Computed values

With r²SCAN, we obtain for Ag2GeS3 (Cmc21) a volume per atom of 22.4 A^3/atom. As measured, Ag2GeS3 (Cmc21) has a volume of 22.06 Å³/atom (diffraction).
With r²SCAN, we obtain for YTaPt2Sn2 (Pmn21) a calculated electronic band gap of 0.84 eV.
Calculations on BaFe2Ga9 (P6/mmm) with r²SCAN yield a worst-axis ρ0λ of 72.0 ×10⁻¹⁶ Ω m².
Calculations on Sn7Ge (Cm) (at 2 GPa) with r²SCAN yield a lowest zone-center optical phonon frequency (negative if imaginary) of 27.23 cm⁻¹.
Calculations on potassium fluorotitanate (K2TiF6) (P-3m1) with HSE06 yield a clamped-ion dielectric permittivity ε(∞) of 2.17, an optical index n of 1.47, a refractive index anisotropy (Δn) of 0.016, a normal-incidence reflectance below the band gap of 0.036 and an electronic polarizability αe of 8.66 Å³ per formula unit. As measured, it has a refractive index of 1.475 (at 589 nm).
Calculations on LaZn2GaGe (Imm2) with r²SCAN yield an ε2^inter(0.5 eV) of 90, an ε2^inter(0.75 eV) of 41, an ε2^inter(1 eV) of 40, an ε2^inter(1.25 eV) of 38, an ε2^inter(1.5 eV) of 29 and an ε2^inter(2 eV) of 24.
Calculations on V4O9 (Pnma) with r²SCAN yield a ΔEf of -2.55 eV atom⁻¹.
With HSE06, we obtain for RbTl2NbSe4 (I-42m) (at 1 GPa) a volume per atom of 32.0 A^3/atom.
With r²SCAN, we obtain for Cd2OS (Cm) an electron occupation of the 4d subshell per cadmium atom of 9.9, a band center ε_4d − E_VBM of occupied Cd states of -7.28 eV, an electron occupation of the 2p subshell per oxygen atom of 5.3, a band center ε_2p − E_VBM of occupied O states of -2.27 eV, an electron occupation of the 3p subshell per sulfur atom of 5.2 and a band center ε_3p − E_VBM of occupied S states of -1.92 eV.
Calculations on CuRhO2 (P63/mmc) (at 300 K) with r²SCAN yield a cubic-to-harmonic force ratio in percent at classical thermal displacements of 15, a percentage of the inverse lifetime of heat-carrying phonons due to four-phonon collisions of 14 and a tunnelling contribution as a percentage of thermal conductivity of 0.00.
Calculations on H_i in MgCd3Te4 (Amm2) with r2SCAN+rVV10 with HSE06 band edges yield a (1+/1-) level relative to the valence band maximum of 1.00 eV and a (1+/1-) level's depth below the conduction band minimum of 0.92 eV.
With r2SCAN+rVV10, we obtain for C12H9ClFNO3 (P-1) an effective mass of electrons at an angle of 9° to the crystallographic a axis of 1.6 mₑ and a me* (19° from [10−1]) of 2.5 mₑ.
Calculations on LiBaGe2 (Pnma) with HSE06 + spin-orbit coupling yield a σc/τ (undoped, 300 K) of 17 ×10¹⁸ per Ω m s, a σc/τ (undoped, 600 K) of 18 ×10¹⁸ per Ω m s and a σc/τ (undoped, 900 K) of 20 ×10¹⁸ per Ω m s.
Calculations on Se2Br2 (P21/c) with r2SCAN+rVV10 yield a volume per atom of 31.5 A^3/atom. In the lab, it shows a volume of 32.36 Å³/atom (diffraction).
Calculations on Ni2In3Bi (Fmm2) with r²SCAN yield a lowest zone-center optical phonon frequency (negative if imaginary) of 79.23 cm⁻¹.
With r²SCAN, we obtain for SnBrF(012) surface (Pnma) a surface energy σ of 0.14 J m-2.